orthorhombic SrCuO2 by DFT-PBEsol -> magnetic moment per atom 0.0 μB/atom
Ba3SnRuO7 (I4mm) by DFT-r2SCAN -> magnetic moment per atom 0.2 μB/atom
potassium cerium zirconium sulfide K4Ce3ZrS8 (R-3m) by r²SCAN+rVV10 -> magnetic moment per atom 0.2 μB/atom
intermetallic La7Ni17 (I-42m) by DFT-r2SCAN -> magnetic moment per atom 0.0 μB/atom
LaCo2Zn (Pmma) by DFT-r2SCAN -> magnetic moment per atom 0.8 μB/atom
intermetallic MnAu2Ag6 (P-1) by DFT-r2SCAN -> magnetic moment per atom 0.5 μB/atom
lithium lutetium copper fluoride LiLuCu2F8 (I422) by r²SCAN+U -> magnetic moment per atom 0.0 μB/atom
Ni8Sn (I4/mmm) by DFT-r2SCAN -> magnetic moment per atom 0.5 μB/atom
zincblende MgSe by HSE06+D3 -> magnetic moment per atom 0.0 μB/atom
iron nickel silicide Fe2NiSi (Imm2) by MS1 -> magnetic moment per atom 1.3 μB/atom; vs measured: Fe2NiSi (inverse Heusler, Hg2CuTi type, F-43m): saturation moment per atom 1.025 μB (SQUID magnetometry)
vanadium chromium selenide V3CrSe8 (P-3m1) by BEEF-vdW -> magnetic moment per atom 0.4 μB/atom
hexagonal elpasolite Cs2NaAlF6 (R-3m) by DFT-r2SCAN -> magnetic moment per atom 0.0 μB/atom
intermetallic Ta4Ru (R-3m) by DFT-r2SCAN -> magnetic moment per atom 0.0 μB/atom
K5CoO2S (P4/mmm) by r²SCAN+rVV10 -> magnetic moment per atom 0.0 μB/atom
LiMgTi2TaC2O3 (P2_1/m) by DFT-r2SCAN -> magnetic moment per atom 0.0 μB/atom
intermetallic EuPb2Bi (P4/mmm) by r²SCAN+rVV10 -> magnetic moment per atom 0.0 μB/atom